Simulation summary

When a (10-11) film of PtAg2 (about 11 Å thick ({511} on the underlying cubic axes)) is calculated with TASK, the electron work function is 4.1 eV.
When Cu2NiSe4 in P-1, #2 is calculated with r2SCAN, the DOS(EF) is 0.49 per eV per atom.
When Heusler AgAuZn2 is calculated with PBEsol + spin-orbit coupling, the bulk resistivity at room temperature is 7 μΩ·cm.
We ran a dielectric-dependent hybrid + spin-orbit coupling on the K0.5Na0.5TaO3/potassium tantalate heterojunction grown on KTaO3(001) and found that its valence band offset (first layer relative to the second layer) is 0.028 eV, its calculated bandgap of the first layer is 3.856 eV and its calculated bandgap of the second layer is 3.775 eV.
We ran r2SCAN on LaNiRhB2C in I-4m2, #119 and found that its imaginary part of the interband dielectric function at 0.5 eV is 11, its imaginary part of the interband dielectric function at 0.75 eV is 17, its imaginary part of the interband dielectric function at 1 eV is 24, its imaginary part of the interband dielectric function at 1.25 eV is 25, its imaginary part of the interband dielectric function at 1.5 eV is 25 and its imaginary part of the interband dielectric function at 2 eV is 18.
We ran PBEsol on ordered ZnTe0.5Se0.5 in Cm, #8 (+1.6% isotropic strain within the (001) plane) (remark: without LO-TO splitting) and found that its maximum zone-center phonon frequency (no LO-TO splitting) is 234 cm^-1.
When Mg2MnCo5B2 in Pbam, #55 is calculated with r2SCAN, the first-neighbor distance r(Co–B) is 2.02 Å, the first-neighbor distance r(Mg–B) is 2.48 Å and the first-neighbor distance r(Mn–Co) is 2.48 Å.
When RbTa3O6(TeO3)2 in Pbcm, #57 is calculated with r2SCAN + spin-orbit coupling, the r2SCAN band gap with spin-orbit coupling is 3.33 eV.
We ran PBE0 on BiMg2VO6 in Pnma, #62 and found that its a-axis length is 12.317 Å, its unit cell dimension b is 5.440 Å and its unit cell dimension c is 7.908 Å.
We ran HSE06 on CsFe2AuBr8 in C2/m and found that its calculated E_gap is 2.1 eV.
We ran r2SCAN+rVV10 on CsSmGeS4 in P2_12_12_1, #19 and found that its average Bader volume of Cs is 38.5 Å³, its average Bader volume of Sm is 17.9 Å³, its average Bader volume of Ge is 12.1 Å³ and its average Bader volume of S is 31.2 Å³.
We ran r2SCAN+rVV10 on ordered Ba0.25Ca0.75Br2 in R-3m, #166 and found that its first-neighbor distance r(Ca–Br) is 2.89 Å and its first-neighbor distance r(Ba–Br) is 3.17 Å.
We ran r2SCAN on ScMg3Co8 in P3m1, #156 and found that its average volume per atom is 13 A^3/atom.
When NaCl-type SrO is calculated with HSE06, the calculated smallest direct gap is 4.89 eV and the calculated band gap with SOC is 4.77 eV. In experiments on it, the smallest direct gap is 5.79 eV (at X, at an unstated temperature, by optical measurements, on a single crystal) and the band gap is 6.0 eV (NaCl type, approximate).
When Zn4SeTe3 in Pmm2 is calculated with N12 (remark: doubtful), the hole effective mass (harmonic mean over directions) is 0.213 m_e.
We ran r2SCAN on KFeCrV2O8(OH) in P2_1/m, #11 and found that its average volume per atom is 13 A^3/atom.
We ran r2SCAN on Y3Pt2Zn3 in P-62m and found that its unscreened free-carrier plasma energy ħω_p is 3.80 eV, its minimum principal-axis bare plasma energy ħω_p,min is 3.16 eV, its lowest plasmon energy is 13.32 eV, its −ε1/ε2 at 633 nm is 0.52, its solar energy absorption of an opaque layer is 35 % and its daylight transmission at 10 nm thickness is 30 %.
We ran r2SCAN+D4 on TiSb2S5 in C2/m, #12 and found that its magnetic moment per atom is 0.0 μB/atom.
When a (0001)-oriented Ta2CrB6 surface in P6/mmm, #191 is calculated with r2SCAN, the E_surf is 2.3 J m⁻².
When Ti3AuIn2 in P4/mmm, #123 (with the lattice vectors of Sc3AuIn2) is calculated with LDA, the electronic DOS in a window of about ±0.2 eV centered on the Fermi energy is 1.454 states/eV per atom and the largest on-site spin moment is 0.000 μB.
When V4CrIr in Cmmm is calculated with r2SCAN, the density of states at the Fermi energy including spin-orbit interaction is 0.51 per eV per atom and the E_coh with spin-orbit coupling is 5.07 eV atom⁻¹.
We ran r2SCAN on BaPt3Ga4 in P4/mmm, #123 and found that its orbital-resolved DOS at EF for Ba 5d (eV⁻¹ per Ba atom) is 0.51, its orbital-resolved DOS at EF for Pt 5d (eV⁻¹ per Pt atom) is 0.26, its orbital-resolved DOS at EF for Ga 4s (eV⁻¹ per Ga atom) is 0.070 and its orbital-resolved DOS at EF for Ga 4p (eV⁻¹ per Ga atom) is 0.38.
We ran MN12-SX on ordered PtS0.5Se0.5 in P-4m2, #115 and found that its calculated E_gap is 1.7 eV.
When ordered In0.5Al0.5P0.5As0.5 in Pmm2, #25 (+3% isotropic strain within the (001) plane) is calculated with PET-OMAD-S (machine-learned potential), the ΔE vs. the undeformed cell is 11.50 meV atom⁻¹ and the average in-plane stress (tensile positive) is 2.499 GPa.
When In2B3P4As in R3m is calculated with LDA, the electronic DOS in a window of about ±0.2 eV centered on the Fermi energy is 0.231 states/eV per atom.
When Ti2FeNiIr2Al2 in P-4m2 is calculated with r2SCAN, the theoretical density is 10 g/cm³.
When CuPuF6 in P-1, #2 is calculated with r2SCAN+U, the average Bader volume of Cu is 8.8 Å³, the average Bader volume of Pu is 16.5 Å³ and the average Bader volume of F is 15.5 Å³.
We ran r2SCAN on La12MgNi5 in Immm, #71 and found that its La 5d orbital occupancy per atom is 2.3, its mean energy of the filled lanthanum 5d states measured from the Fermi level is -1.43 eV, its La 4f orbital occupancy per atom is 0.1, its mean energy of the filled lanthanum 4f states measured from the Fermi level is -1.35 eV, its Ni 3d orbital occupancy per atom is 8.8 and its mean energy of the filled nickel 3d states measured from the Fermi level is -2.14 eV.
When Sn3As4 in P-43m, #215 (pressurized to 2 GPa) is calculated with LDA, the average volume per atom is 25 A^3/atom.
When ordered In0.2Al0.2Ga0.6Sb in Cm, #8 is calculated with MGGAC, the hole effective mass (harmonic mean over directions) is 0.198 m_e and the median of the optical transition energies is 4.076 eV.
We ran r2SCAN+U+rVV10 on FeRhI6 in P-31m, #162 and found that its modulus of the Fe atomic spin moment with SO coupling is 3.83 μB.
When Fe3GaSn2 in P6/mmm is calculated with r2SCAN (remark: metallic, and in good metals electrons carry most of the heat), the B/G is 1.70, the longitudinal wave speed cL is 4.98 km s⁻¹, the shear sound velocity is 2.86 km s⁻¹, the average acoustic velocity is 3.17 km s⁻¹, the Debye temperature TD is 366 K and the κph,min is 0.89 W/(m K).